PBEsol predicts that PdTe2 (P-3m1) has a mean atomic volume of 24 Å³ per atom. Measurements on PdTe2 (P-3m1) find a volume of 23.90 Å³/atom (113 K, diffraction). r2SCAN gives NaAlH4 (sodium aluminum hydride) (I41/a) a mean atomic volume of 11 Å³ per atom. When it is measured, the volume is 11.92 Å³/atom (diffraction). r2SCAN, Reuss's bound at 300 K gives Sr2NiSiO5 (P4/mmm) a r2SCAN Reuss-averaged bulk modulus at 300 K of 168.4 GPa. r2SCAN+U+rVV10 predicts that CoSb2O3Br2 (P-1) has a maximum on-site magnetic moment of 2.55 Bohr magnetons, a volume magnetization μ0M of 0.00 T and a magnetic energy difference ΔE = E_other − EFM (lowest-energy other order) of -4 meV per magnetic atom. r2SCAN+U gives V2O3 (vanadium oxide) (C2/m) an enthalpy of formation of -2.3 eV/atom. In experiments on V2O3 (Al2O3 type, R-3c), the formation enthalpy is -1238 kJ/mol. HSE06, of the electrons alone, at long wavelengths gives cubic Pb2MgWO6 an optical birefringence of 0.000 and an optical index n of 2.360. HSE06 gives KScHfO4 (potassium scandium hafnium oxide) (Pmma) a calculated smallest direct gap of 6.04 eV. WC gives half-Heusler ScPtSb (F-43m) a calculated lowest direct band-gap energy E_dir of 0.811 eV. r2SCAN, averaged at 300 K predicts that Ba2FeNbO6 (barium iron niobium oxide) (P4/mmm) has a mean hole effective mass mh* of 1.09 m_0. PET-OMAD-S (machine-learned potential) predicts that RbInS2 (rubidium indium sulfide) (I-42d) has a lowest optical phonon frequency at Γ (imaginary shown as negative) of 46.74 cm⁻¹. BEEF-vdW predicts that SmPdCu4 intermetallic (R3m) (remark: 4f moments left out) has a net spin moment of 0.0 Bohr magnetons per atom. r2SCAN gives EuRhAs (europium rhodium arsenide) (Pnma) a density of 9.22 g/cm³, an energy above the convex hull of competing phases of 57 meV atom⁻¹, an E_coh of 4.49 eV/atom and a N(EF) of 0.86 per eV per atom. PBE+D3(BJ) gives a sheet of 6R-PbI2 (R-3m) (1 layer) an energy of cleavage of 0.2 J/m^2. PBE predicts that U2Ga2Te (uranium gallium telluride) (R-3m) has a calculated Eg of 0.0 eV. r2SCAN+rVV10 gives KSrP (Pnma) an enthalpy of formation of -0.9 eV/atom. PBE predicts that PtRuNi2Si4 (platinum ruthenium nickel silicide) (Pm) has a density of states within about 0.4 eV of the Fermi energy of 0.322 states/eV per atom. r2SCAN predicts that Li2BaSi (Pmmn) has a mean atomic volume of 25 Å³ per atom. Experimentally, Li2BaSi (Pmmn) has a volume of 25.00 Å³/atom (diffraction). HSE06 gives Ag2YTe2I (R3m) a calculated Eg of 2.0 eV. r2SCAN+rVV10 predicts that KGaTe2 (I4/mcm) has a density of 4.80 g/cm³, an energy above the convex hull of competing phases of -54 meV atom⁻¹ and an E_coh of 3.08 eV/atom. PBE predicts that a sheet of HfSSe has an ionization potential of 5.7 eV. r2SCAN gives SrCaSnO4 (strontium calcium tin oxide) (P21) a density of 5.15 g/cm³, an energy above the convex hull of competing phases of 47 meV atom⁻¹ and an E_coh of 5.29 eV/atom. r2SCAN+rVV10 predicts that Cs2CrI4 (cesium chromium iodide) (Cmce) has a density of 4.46 g/cm³, an energy above the convex hull of competing phases of 6 meV atom⁻¹ and an E_coh of 2.88 eV/atom. r2SCAN predicts that Fe2Zn intermetallic (Fd-3m) has a maximum on-site magnetic moment of 2.69 Bohr magnetons, a volume magnetization μ0M of 1.51 T, an abs((N_↑ − N_↓)/(N_↑ + N_↓)) at EF of 49 % and a magnetic energy difference ΔE = E_other − EFM (lowest-energy other order) of 46 meV per magnetic atom. PBE gives MgTi2B2O2 (R-3m) a density of 4.45 g/cm³, an energy above the convex hull of competing phases of 31 meV atom⁻¹, an E_coh of 6.31 eV/atom and a N(EF) of 0.25 per eV per atom. PBE predicts that Co2MnSi (cobalt manganese silicide) (Pm-3m) has a net spin moment of 1.2 Bohr magnetons per atom. When Co2MnSi (L2_1 Heusler, Fm-3m) is measured, the saturation moment per atom is 1.25 μB. anisotropic Eliashberg theory in r2SCAN gives NiHg intermetallic (Pm-3m) a Tc within anisotropic Migdal-Eliashberg theory at the r2SCAN level of 0.0 K. r2SCAN+rVV10 gives SbB2H6Br3 (Cm) a calculated Eg of 2.6 eV. PBEsol predicts that ordered In0.5Al0.5P (P3m1) (biaxial ε∥ = -3%, (0001) plane) has a perpendicular strain ε⊥ along the (0001) normal of 1.680 %. r2SCAN+rVV10 predicts that KPO2F2 (I41) has a density of 2.63 g/cm³ and an E_coh of 4.70 eV/atom. r2SCAN gives Sr3Co4Ge4 (strontium cobalt germanide) (I-43m) a maximum on-site magnetic moment of 1.34 Bohr magnetons, a volume magnetization μ0M of 0.00 T, an abs((N_↑ − N_↓)/(N_↑ + N_↓)) at EF of 0.0 % and a magnetic energy difference ΔE = E_other − EFM (lowest-energy other order) of -53.5 meV per magnetic atom. PBE predicts that Ba2NdNbO6 (barium neodymium niobium oxide) (C2/m) (remark: 4f levels left out) has a calculated Eg of 3.1 eV. In experiments on Ba2NdNbO6 (C2/m), the band gap is 3.9 eV (nanostructure, UV-visible absorption). r2SCAN predicts that SrRh2BP (I4mm) has an electrical resistivity of a square nanowire 8 nm wide at 300 K (r2SCAN) of 40.6 μΩ-cm.